Calculated properties

CdZrGeO5 (space group C2/c) / PBEsol / lowest zone-centre optic mode frequency (negative when imaginary): -46.97 cm⁻¹ / relative permittivity ε_r (electronic contribution, averaged over directions): 4.090 / directionally averaged long-wavelength refractive index: 2.022
ZnInGaO4 (space group R3m), vanadium atom occupying a Zn lattice site / HSE06 (remark: further charges may be stable) / (3+/2+) triple donor level above the valence band: 1.43 eV / (3+/2+) triple donor level below the conduction band: 1.60 eV / (2+/1+) double donor level above the valence band: 1.94 eV / (2+/1+) double donor level below the conduction band: 1.09 eV
Cs2MnO4 (space group Pnma) / r2SCAN+U and HSE06 / frequency of the highest polar LO mode: 941 cm⁻¹
Sc2S3 (space group Fddd) / HSE06 / calculated energy gap: 1.99 eV [lab value: band gap 2.53 eV (powder, diffuse reflection spectroscopy)]